Calculated properties

[DFT (r2SCAN)] hafnium zirconium nitride (HfZrN) (space group P3m1, No. 156): real relative permittivity (n² − k²) at 633 nm = 5.3, imaginary part of the dielectric constant at a wavelength of 633 nm = 17
[DFT (r2SCAN)] La-Cu-Ga compound LaCu11Ga (space group C2/m, No. 12): principal EFG component Vzz at the La site = -4.60 ×10²¹ V/m², La quadrupolar asymmetry parameter ηQ = 0.68, unsigned quadrupole coupling constant (QCC) of La = 22.9 MHz, highest-frequency La NQR line = 4.67 MHz, principal EFG component Vzz at the Ga site = 4.72 ×10²¹ V/m², Ga quadrupolar asymmetry parameter ηQ = 0.65
[DFT (r2SCAN)] lithium terbium bismuth selenide (Li4Tb3BiSe8) (space group R-3m, No. 166): energy separation between the two highest valence bands = 0.13 eV
[DFT (r2SCAN)] Al2LiSbO6 (space group R3, No. 146): energy above the convex hull = 71 meV/atom, cohesive energy = 5.35 eV per atom, mass per unit volume = 4.86 g/cm³, formation energy with SOC = -2.515 eV per atom
[DFT (r2SCAN)] YbZn2P2 (space group P-3m1): F_vib(50 K) = 33 meV/atom, F_vib(100 K) = 29 meV/atom, F_vib(200 K) = 10 meV/atom, F_vib(298 K) = -19 meV/atom, F_vib(600 K) = -152 meV/atom, F_vib(1000 K) = -387 meV/atom
[hybrid DFT (HSE06)] amorphous MgAl2O4, interstitial Cu, mean over sites (remark: this method failed its lab check; a learned potential made the glass; often metastable): (3+/2+) defect level above the top of the valence band = -0.14 eV, (3+/2+) defect level below the bottom of the conduction band = 5.32 eV
[r2SCAN+U+rVV10] manganese plutonium iodide (MnPuI6) (space group P-31m, No. 162): unsigned quadrupole coupling constant (QCC) of I = 398 MHz, highest-frequency I NQR line = 106 MHz
[r2SCAN+rVV10] amorphous Al-Ta-O (cation ratio Al:Ta = 51:49) (remark: a learned potential made the glass): dens. = 5.84 g/cm³
[r2SCAN+U] nickel palladium fluoride (NiPdF6) (space group Fm-3m, No. 225): energy above the convex hull = 91 meV/atom, mass per unit volume = 3.96 g/cm³
[r2SCAN+rVV10] Zr2TeS3 (space group C2/m, No. 12), at 300 K: cubic force at classical thermal amplitudes (% of harmonic) = 17, percent 4-phonon contribution to τ⁻¹ of heat-carrying phonons = 6, coherences' conductivity κC as a percentage of total lattice thermal conductivity = 3
[DFT (r2SCAN)] strontium platinum selenide (SrPtSe2) (space group Cmcm, No. 63): E_f = -1.2 eV per atom
[DFT (r2SCAN)] Nb2Ti2La2Ba3O15 (space group P-3m1, No. 164): average Bader volume of Ba = 21.1 Å³, average Bader volume of La = 18.3 Å³, average Bader volume of Ti = 6.8 Å³, average Bader volume of Nb = 8.9 Å³, average Bader volume of O = 12.7 Å³
[DFT (r2SCAN)] Zr-Pt-Pd-Al compound Zr2PtPdAl2 (space group P-6m2, No. 187): min. optical phonon freq. at Γ (imag. as negative) = 53.38 cm⁻¹
[r2SCAN+rVV10] rubidium scandium neptunium sulfide (Rb3Sc3NpS8) (space group R-3m, No. 166): electron DOS effective mass = 6.3 mₑ, electron effective density of states (Nc) at room temperature = 4e+20 cm^-3, energy separation to the next conduction band of the same spin = 0.05 eV, hole effective mass = 8.5 mₑ, valence band DOS mass = 5.0 mₑ, effective density of states for holes at room temperature = 2.8e+20 cm^-3
[r2SCAN+U] MnCr2IrO8 (space group Cmmm): imaginary part of the interband dielectric function at 3 eV = 4.3, imaginary part of the interband dielectric function at 5 eV = 6.2
[PBEsol, with the gap widened to HSE06's] gold gallium aluminum oxide (Au2GaAlO4) (space group P-3m1, No. 164), carriers: holes: electronic part of the relative permittivity after widening the bandgap to that of HSE06 = 7.0, total (electronic + ionic) dielectric constant with the gap shifted to that of HSE06 = 11.6
[DFT (PBEsol)] Sc-Cu-Zn compound Sc3Cu2Zn (space group P4/mmm, No. 123), +1% uniaxial strain along [110], other dimensions held: min. optical phonon freq. at Γ (imag. as negative) = 100.4 cm⁻¹
[PBEsol+SOC] Hf-Co-In compound HfCo2In (space group Fm-3m, No. 225): net magnetization = 0.3 μB/atom
[r2SCAN+rVV10] silver gold telluride (Ag5AuTe4) (space group C2/m, No. 12): imaginary part of the interband dielectric function at 0.5 eV = 14, imaginary part of the interband dielectric function at 0.75 eV = 18, imaginary part of the interband dielectric function at 1 eV = 12, imaginary part of the interband dielectric function at 1.25 eV = 9.0, imaginary part of the interband dielectric function at 1.5 eV = 8.9, imaginary part of the interband dielectric function at 2 eV = 13
[DFT (r2SCAN)] AlAsO4 (space group Cmmm): min. optical phonon freq. at Γ (imag. as negative) = 182.7 cm⁻¹, κl,avg (300 K) = 52.33 W/(m·K), direction-averaged lattice contribution to the thermal conductivity at room temperature with every element isotopically pure = 52.43 W/(m·K)
[DFT (r2SCAN)] titanium tantalum nitride (Ti3TaN2) (space group Cmcm, No. 63): imaginary part of the interband dielectric function at 0.5 eV = 38, imaginary part of the interband dielectric function at 0.75 eV = 32, imaginary part of the interband dielectric function at 1 eV = 24, imaginary part of the interband dielectric function at 1.25 eV = 20, imaginary part of the interband dielectric function at 1.5 eV = 19, imaginary part of the interband dielectric function at 2 eV = 21
[DFT (r2SCAN)] NbCs2SeCl5 (space group I4mm, No. 107): hole eff. mass (directional harmonic avg.) = 1.578 mₑ
[hybrid DFT (HSE06)] C14H12Cl2Te2 (space group C2/c, No. 15): calculated smallest valence-to-conduction band separation at the same k-point = 2.95 eV, calculated band gap including spin-orbit coupling = 2.90 eV, calculated Eg^dir (with SOC) = 2.94 eV
[r2SCAN+U] cobalt(III) phosphate (space group Pnma, No. 62), at 600 K: ω at 50% κph accumulation (100 nm grains) = 87 cm⁻¹, ω at 90% κph accumulation (100 nm grains) = 239 cm⁻¹
[DFT (r2SCAN)] potassium heptafluoroprotactinate(V) (space group C2/c, No. 15): stiffness coefficient c44 = 3.8 GPa, stiffness coefficient c55 = 24.0 GPa, stiffness coefficient c66 = 17.6 GPa, stiffness coefficient c15 = -6.0 GPa, stiffness coefficient c25 = 2.6 GPa, stiffness coefficient c35 = -16.5 GPa
[SOGGA11] Mg-Sc compound Mg5Sc3 (space group I4/mmm, No. 139): calculated bandgap = 0.0 eV
[r2SCAN+rVV10] C12H16F6N2O4V2 (space group P-1): V/N = 9 A^3/atom [measured: volume = 9.29 Å³/atom (93 K, diffraction)]
[hybrid DFT (HSE06)] HfPo2 (space group P-3m1, No. 164): calculated bandgap = 0.0 eV
[r2SCAN+rVV10] lead lanthanum bromide (PbLa2Br2) (space group R-3m, No. 166): energy above the convex hull = 19 meV/atom, cohesive energy = 4.51 eV per atom, mass per unit volume = 5.96 g/cm³, formation energy with SOC = -1.620 eV per atom
[hybrid DFT (HSE06)] alpha-Al2O3 (space group R-3c), N on O's site next to a vacancy of Al (remark: N_O–v_Al(-4) may not be converged; N_O–v_Al can rearrange into a lower defect): M_tot (q = -4) = 0 μB
[MACE-MPA-0 (machine-learned potential)] magnesium yttrium nitride (Mg2Y6N) (space group Fm-3m, No. 225), -0.8% biaxial strain in the (001) plane: V/N = 27 A^3/atom
[DFT (r2SCAN)] LaCN2Cl (space group P2_1/m, No. 11), at 300 K: phonon frequency below which 50% of the heat is carried = 63 cm⁻¹, phonon frequency below which 90% of the heat is carried = 162 cm⁻¹